## Al1 Ga5 Li2 Mg2 in R3m
r2SCAN results
mean atomic volume: 17.1 Å^3/atom

## O3 Tl1 U1 in Pm-3m
HSE06 results
mean atomic volume: 16.1 Å^3/atom

## Hg1 In4 Sr6 in P4/mmm
PBE results
mean atomic volume: 36.6 Å^3/atom

## Ba2 Lu1 O6 Ta1 in P21/c
r2SCAN results
mean atomic volume: 14.9 Å^3/atom

## Mo2 Ta1 W1 in P2/m, under biaxial strain of +1% in the (001) plane
EAM (force field) results
mean atomic volume: 16.4 Å^3/atom

## BaPrFe2O6 in I4/mmm
r2SCAN results
mean atomic volume: 12.0 Å^3/atom

## Ca1 F27 Lu6 Rb7 in R3
r2SCAN results
mean atomic volume: 17.2 Å^3/atom

## K2 Ni1 Sb2 in Cmcm
r2SCAN results
mean atomic volume: 31.3 Å^3/atom

## zinc blende ZnSe, under biaxial strain of +1% in the (001) plane
PBEsol results
mean atomic volume: 22.5 Å^3/atom
experimental value: unstrained ZnSe (F-43m): volume = 22.76 Å³/atom (diffraction)

## ScAuGe in P63mc, at 2.5 GPa
PBEsol results
mean atomic volume: 17.8 Å^3/atom
experimental value: ScAuGe (P63mc) at ambient pressure: volume = 18.34 Å³/atom (diffraction)

## N4 Nb2 Ta1 Zr1 in P4mm
r2SCAN results
mean atomic volume: 11.0 Å^3/atom

## Ag1 Rh1 Se2 in P-3m1
r2SCAN+rVV10 results
mean atomic volume: 19.1 Å^3/atom